We ran r2SCAN on Al2Si2Y (P-3m1) and found that its cell volume per atom is 20.0 A^3/atom. Experimentally, it has a volume of 20.06 Å³/atom (diffraction). When Au5Cr (P4/mmm) is calculated with MS-B86bl (remark: not the ground state; doubtful: it includes the strain energy of another functional's geometry), the ΔEf is 0.02 eV/atom. When Cs2TlYBr6 (P21/c) is calculated with r²SCAN+rVV10, the m* of holes at 7° from the a-axis is 1.1 m₀, the valence-band hole effective mass at an angle of 7° to the reciprocal axis c* is 1.4 m₀ and the b-axis hole effective mass is 2.1 m₀. We ran PET-OMat-S (machine-learned potential) on BaSrMg2SiGe (Imm2) and found that its cell volume per atom is 27.8 A^3/atom. We ran r2SCAN on Au2Pd7 (P-31m) and found that its Pd 4d orbital occupancy per atom is 9.3, its Pd 4d-band center vs. EF (occupied states) is -2.33 eV, its Au 5d orbital occupancy per atom is 9.7 and its Au 5d-band center vs. EF (occupied states) is -4.06 eV. When GdTe2Tl (R-3m) is calculated with r²SCAN+rVV10 shifted to the HSE06 gap, the computed E_onset − Eg is 0.94 eV, the direct absorption edge (α = 10 μm⁻¹) is 2.47 eV, the optical absorption coefficient for vertical transitions at a wavelength of 589 nm is 2.3 per μm and the theoretical maximum power conversion efficiency of a 0.5 μm thick solar cell from direct absorption is 12.7 %. We ran WC on CoGeNb (P63mc) and found that its density of states N(E) averaged over approximately EF ± 0.2 eV is 0.269 states/eV per atom. We ran r²SCAN+rVV10 on PtBi3 (Im-3) and found that its free-carrier plasma energy without interband screening is 3.61 eV, its energy of the lowest plasmon mode is 13.14 eV, its localized surface plasmon resonance quality factor −ε1/ε2 at 633 nm is 0.37, its solar absorptance of an opaque sample is 37 %, its fraction of daylight transmitted by a 10-nm-thick film is 21 % and its average interband dielectric loss factor ε″ over the 800–2500 nm band is 39.